Computed values

r2SCAN+rVV10 run on CsKP (space group P-3m1) finished: V/N = 48.1 Å3/atom
r2SCAN run on indium antimonate (space group I4_1md, #109) finished: V/N = 12.3 Å3/atom
r2SCAN run on hcp Cd (space group P63/mmc) finished: V/N = 22.1 Å3/atom [experiment: volume = 21.59 Å³/atom (diffraction)]
r2SCAN run on As1 Sc1 Zr1 (space group P4/nmm, #129) finished: V/N = 20.2 Å3/atom
SevenNet-0 (machine-learned potential) run on Pb3ZrTi2O9 (space group P4/mmm), at 1.5 GPa finished: V/N = 13.3 Å3/atom
r2SCAN run on Al1 Co1 La3 S7 (space group P6_3, #173) finished: V/N = 22.8 Å3/atom
r2SCAN+rVV10 run on B6 Cs1 Hf12 S24 Sc16 (space group P2/m, #10) finished: V/N = 17.9 Å3/atom
r2SCAN run on KAuZrS3 (space group P21/m) finished: V/N = 23.9 Å3/atom
r2SCAN run on Pt1 Si3 Y1 (space group I4mm, #107) finished: V/N = 17.3 Å3/atom
r2SCAN+U run on Mn1 O7 P2 (space group P6_3/m, #176) finished: V/N = 12.2 Å3/atom
r2SCAN run on Cu1 Mg1 Pd2 (space group P4/mmm, #123) finished: V/N = 14.2 Å3/atom
SOGGA11 run on Ru1 V7 (space group I4/mmm, #139), -3% strain applied along the [001] axis finished: V/N = 13.9 Å3/atom